Computed values

| Compound | Symmetry | System | Method | Remark | Result | expt. |
|---|---|---|---|---|---|---|
| Hf<sub>4</sub>CN<sub>2</sub> | C2/m | - | r²SCAN | - | formation enthalpy -1.38 eV/atom | - |
| Mg<sub>5</sub>Sn<sub>3</sub>(CN<sub>2</sub>)<sub>2</sub>N<sub>6</sub> | R-3m | - | HSE | - | calculated energy band gap 3.57 eV | - |
| Sr<sub>2</sub>IrZn<sub>3</sub> | Fmmm | Mössbauer hyperfine parameters of 193Ir | r²SCAN | - | Ir IS vs. Ir metal 1.14 mm/s | - |
| Ta<sub>2</sub>WB<sub>6</sub> | R-3m | -1% uniaxial strain along [11-20] | MS-PBEl | - | average volume per atom 9.0 Å³ per atom | - |
| Ba<sub>2</sub>Pd<sub>6</sub>BiTe | C2/m | - | r²SCAN+rVV10 | - | real part of the dielectric function at 633 nm 1.4; absorptive part ε<sub>2</sub> of the complex permittivity for 633 nm light 15 | - |
| Cs<sub>4</sub>TlF<sub>5</sub> | I4 | - | HSE06+BSE | - | binding energy of the first direct exciton 1.476 eV; energy of the first bright exciton 4.520 eV; refractive index at 589 nm including excitonic effects 1.749 | - |
| Mg3RhPd2Ga3 | P-62m | Cd substituting for Mg, 1 in 9 | GGA-PBEsol | - | substitution energy 0.60 eV | - |
| CaAgRhH<sub>6</sub> | F-43m | -0.75% uniaxial strain along [001] | HSE06+BSE | - | refractive index at 589 nm including excitonic effects 2.479 | - |
| cotunnite-type SrH<sub>2</sub> | Pnma | - | r²SCAN | - | bulk modulus B<sub>0</sub> 39 GPa | SrH2 (P63/mmc): bulk modulus = 42.4 GPa (extrapolated to zero pressure from above about 7 GPa, at room temperature, by x-ray diffraction under compression, on a powder) |
| MoFe<sub>2</sub>Rh | I4/mmm | - | BEEF-vdW | doubtful | D(E) averaged from about 0.2 eV below to about 0.2 eV above E<sub>F</sub> 1.067 states/eV per atom; average band velocity magnitude at E<sub>F</sub> 3.123 10⁵ m/s; spin polarisation in the vicinity of the Fermi level -40.02 %; largest on-site spin moment 2.175 μB | - |
| L12 MnNi<sub>3</sub> | Pm-3m | -1% uniaxial strain along [001] | GGA-PBEsol | - | lowest ω<sub>opt</sub>(Γ) (< 0 if imaginary) 219.8 cm⁻¹ | - |
| SrMg3Cu2 | P6/mmm | - | r²SCAN | - | shear modulus G 23.3 GPa; elastic modulus (E) 59.5 GPa; negative ratio of transverse to axial strain 0.28; density ρ 3.61 g cm⁻³; bulk modulus 44.1 GPa; universal elastic anisotropy (A<sub>U</sub>) 0.23 | - |